{"compound": "3R-calcium disilicide", "space_group": "R-3m", "system": "under an applied pressure of 1 GPa", "method": "PBEsol", "volume change [%]": -1.471}
{"compound": "orthorhombic HfTiB4", "space_group": "Pmmm", "method": "LDA", "electronic density of states near the Fermi level (within about 0.4 eV) [states/eV per atom]": 0.117, "mixing enthalpy with respect to P6/mmm TiB2 and P6/mmm HfB2 [meV/atom]": 27.37}
{"compound": "cubic Ba2ZrTiO6", "space_group": "Fm-3m", "method": "r²SCAN", "calculated density [g/cm3]": 6.16, "energy above the convex hull of competing phases [meV/atom]": 1, "cohesion energy [eV atom⁻¹]": 6.65}
{"compound": "cubic HfPtSi", "space_group": "F-43m", "method": "r²SCAN", "net spin moment [Bohr magnetons per atom]": 0.00}
{"compound": "SnS with 10^19.7 sodium dopant atoms per cubic centimetre, synthesized at 280 °C with the anion share set to 1", "method": "VASP (PBEsol)", "log10 of the hole concentration in cm⁻³": 19.70, "acceptor depth [eV]": 0.00140, "supersaturation in energy terms [eV]": -0.0994}
{"compound": "monoclinic CsAg3S2", "space_group": "C2/m", "method": "r²SCAN", "calculated density [g/cm3]": 5.89, "energy above the convex hull of competing phases [meV/atom]": 21, "cohesion energy [eV atom⁻¹]": 3.04}
{"compound": "AlB2-type TaB2", "space_group": "P6/mmm", "system": "-1% biaxial strain in the (11-20) plane", "experiment": "unstrained TaB2 (P6/mmm): volume = 8.93 Å³/atom (diffraction)", "method": "PET-MAD-S 1.6 (machine-learned potential)", "volume [Å³/atom]": 9.0}
{"compound": "hexagonal BiTaSe2", "space_group": "P-6m2", "method": "r²SCAN+rVV10, for the best-conducting or the mean polarisation", "first plasmon energy E_p (best-conducting or mean polarisation) [eV]": 19.60}
{"compound": "cubic ZrAuIn", "space_group": "F-43m", "method": "r²SCAN, of the electrons alone", "RI": 4.553, "birefringence magnitude": 0.000}
{"compound": "trigonal K6Cu2Sn5Sb7", "space_group": "P3m1", "system": "non-spin-polarized", "method": "r²SCAN", "volume [Å³/atom]": 34.2}
{"compound": "rhombohedral Nb3GaB4", "space_group": "R-3m", "method": "r²SCAN", "E_f [eV atom⁻¹]": -0.68}
{"compound": "rhombohedral Cs2Ga2SO3", "space_group": "R-3m", "method": "LDA", "G_VRH [GPa]": 24.54, "Hill Young's modulus E_H [GPa]": 65.99, "elastic stiffness constant C11 [GPa]": 136.8, "elastic stiffness constant C12 [GPa]": 61.96, "elastic stiffness constant C13 [GPa]": 38.80}
{"compound": "cubic potassium auride oxide", "space_group": "Pm-3m", "system": "under biaxial strain of -1% in the (001) plane", "method": "PBEsol", "remark": "doubtful", "directionally averaged hole effective mass (harmonic mean) [mₑ]": 1.873}
{"compound": "monoclinic CaTiOF4", "space_group": "P2_1/c", "method": "r²SCAN", "E_f [eV atom⁻¹]": -3.85}
{"compound": "orthorhombic RbNaZn2P2", "space_group": "Pmma", "method": "rev-vdW-DF2", "E_f [eV atom⁻¹]": -0.42}
{"compound": "tetragonal AgPt", "space_group": "P4/mmm", "method": "WC+SOC", "calculated bandgap energy [eV]": 0.00}